Calculated properties

MACE-MPA-0 (machine-learned potential) gives HfTiB4 (P6/mmm) (remark: without LO-TO splitting) an ω<sub>max</sub>(Γ) of 790 cm^-1.
LDA (VWN) gives Si5Ge3 (P-43m) (at 2 GPa) a calculated smallest valence-to-conduction band gap at the same k-point of 0.356 eV.
PBEsol predicts that MgZnO2 (P-6m2) (-1% biaxial strain in the (0001) plane) has a lowest zone-center optical phonon frequency (negative if imaginary) of 189.3 cm^-1, a direction-averaged lattice contribution to the thermal conductivity at 300 K of 26.92 W m-1 K-1, a lattice thermal conductivity perpendicular to the c axis at 300 K of 22.22 W m-1 K-1, a c-axis κ<sub>lat</sub> at 300 K of 36.30 W m-1 K-1 and an average κ<sub>L</sub> at 300 K (isotopically pure) of 28.05 W m-1 K-1.
r²SCAN predicts that strontium disilicide (P6/mmm) has a lowest principal plasma energy of 3.29 eV, a fraction of incident solar radiation absorbed by a flat surface of 37 %, a localised surface plasmon Q factor (−ε<sub>1</sub>/ε<sub>2</sub>) for 800 nm light of 1.94, an optical reflectance for 800 nm light of 75 %, a T<sub>vis</sub> (daylight, 10 nm thick film) of 69 % and a difference in %R between polarizations (λ = 800 nm) of 32 points.
r²SCAN gives a sheet of α-SnSe (Pnma) (1 layer) (remark: doubtful: it includes the strain energy of another functional's geometry) a formation enthalpy of -0.36 eV per atom.
r²SCAN predicts that Fe2Ir2Al (I4/mmm) has a theoretical density of 13.14 g/cm3, an energy above the convex hull of competing phases of 4 meV per atom, an energy of cohesion of 5.95 eV per atom and a DOS at the Fermi level of 0.30 per eV per atom.
r²SCAN gives CaAc<sub>2</sub>S<sub>4</sub> (I-42d) a formation enthalpy of -2.49 eV per atom.
a learned potential, at 300 K with vibrations, on a structure that the potential relaxed and DFT didn't predicts that MgNiN (P4<sub>2</sub>/mmc) has a V(300 K) from an ML potential including phonons of 12.15 Å³/atom.
HSE06 predicts that CsBaF<sub>3</sub> (Pnma) has a calculated smallest direct band-gap energy E<sub>g</sub>,dir of 7.69 eV, a theoretical density of 4.35 g/cm3 and an energy above the convex hull of competing phases of 37 meV per atom.
PBE gives Cr(SO<sub>4</sub>)F (C2/c) a maximum on-site magnetic moment of 2.33 μ_B, a saturation magnetization of 0.00 T and a magnetic energy difference ΔE = E<sub>other</sub> − E<sub>FM</sub> (lowest-energy other order) of -3.7 meV per magnetic atom.
r2SCAN+rVV10, averaged at 300 K predicts that GaSiS (R-3m) has a mean hole effective mass m<sub>h</sub>* of 0.44 m_e.
Boltzmann equation in PET-MAD, on a structure that the potential relaxed and DFT didn't gives LiSi<sub>6</sub>As<sub>3</sub> (Cc) (temperature: 300, grain: 50) a direction-averaged κ<sub>L</sub> for 50 nm grains at 300 K from the phonon BTE with an MLIP of 4.27 W m-1 K-1.
SCAN predicts that rock salt barium selenide (Fm-3m) (under biaxial strain of -2% in the (001) plane) has a volume per atom of 35.6 Å³/atom. In experiments on unstrained BaSe (Fm-3m), the volume is 35.94 Å³/atom (diffraction).
PBE gives NpRh<sub>3</sub>Sn<sub>2</sub> (P6/mmm) a net spin moment of 0.67 μB per atom.
PBEsol predicts that YBi<sub>2</sub>O<sub>4</sub>I (P4/mmm) has a lowest zone-center optical phonon frequency (negative if imaginary) of 58.35 cm^-1, a direction-averaged lattice contribution to the thermal conductivity at 300 K of 6.166 W m-1 K-1, a lattice thermal conductivity perpendicular to the c axis at 300 K of 8.630 W m-1 K-1 and an average κ<sub>L</sub> at 300 K (isotopically pure) of 6.167 W m-1 K-1.
r²SCAN gives Ba2NiPdH5 (I4mm) a maximum on-site magnetic moment of 0.15 μ_B, a saturation magnetization of 0.03 T, a modulus of the electron spin polarization P(E<sub>F</sub>) of 32 % and a magnetic energy difference ΔE = E<sub>other</sub> − E<sub>FM</sub> (lowest-energy other order) of 7 meV per magnetic atom.
PBEsol predicts that layered lithium niobite (under biaxial strain of +0.75% in the (0001) plane) has a volume per atom of 9.5 Å³/atom. In the lab, unstrained LiNbO2 (P63/mmc) shows a volume of 9.66 Å³/atom (diffraction).
r2SCAN+rVV10 predicts that Sb4Te3 (R-3m) has a volume per atom of 32.2 Å³/atom.
PBE predicts that manganese orthogermanate (Fd-3m) has a net spin moment of 0.00 μB per atom.
PET-OMAD-S (machine-learned potential) predicts that AlBP<sub>2</sub> (R3m) (remark: without LO-TO splitting) has an ω<sub>max</sub>(Γ) of 697 cm^-1.
r²SCAN gives CsBa2InPa2O9 (Amm2) a net spin moment of 0.00 μB per atom.
r²SCAN gives potassium tetrabromopalladate(II) (P4/mmm) (+1% [001] uniaxial strain) an average electron effective mass of 0.81 m_e.
PBE predicts that B2 AuZn (Pm-3m) (+0.5% uniaxial strain along [111]) has a lowest zone-center optical phonon frequency (negative if imaginary) of 151.9 cm^-1.
r²SCAN gives KAg<sub>3</sub>Se<sub>2</sub> (C2/m) a theoretical density of 6.01 g/cm3, an energy above the convex hull of competing phases of 12 meV per atom and an energy of cohesion of 2.92 eV per atom.
r²SCAN predicts that CaAgSb (P-62m) has a formation enthalpy of -0.81 eV per atom.
r²SCAN predicts that Ru<sub>3</sub>Rh<sub>3</sub>Ge<sub>8</sub> (I-4) has a net spin moment of 0.00 μB per atom.
r²SCAN gives Sr<sub>2</sub>Y<sub>2</sub>CuGa<sub>3</sub> (Pmm2) a maximum on-site magnetic moment of 0.06 μ_B, a saturation magnetization of 0.02 T and a modulus of the electron spin polarization P(E<sub>F</sub>) of 1 %.
WC gives ordered GaP<sub>0.5</sub>Sb<sub>0.5</sub> (P3m1) a calculated VBM–CBM gap of 0.00 eV.
LDA gives HfSeTe (R3m) a mean Fermi speed of 2.661 10⁵ m/s.
HSEsol gives Cu<sub>3</sub>TeS<sub>3</sub>Cl (R3m) (under biaxial strain of +1% in the (11-20) plane) a calculated smallest valence-to-conduction band gap at the same k-point of 1.890 eV.
r2SCAN+rVV10 gives Bi<sub>3</sub>SbBrCl<sub>3</sub> (C2/m) a theoretical density of 6.09 g/cm3 and an energy of cohesion of 2.70 eV per atom.
PBE gives NaSr<sub>4</sub>B<sub>3</sub>N<sub>6</sub> (Im-3m) a theoretical density of 3.73 g/cm3, an energy above the convex hull of competing phases of -54 meV per atom and an energy of cohesion of 5.19 eV per atom. Measurements on it find a density of 3.754 g/cm³ (cubic, calculated from X-ray cell).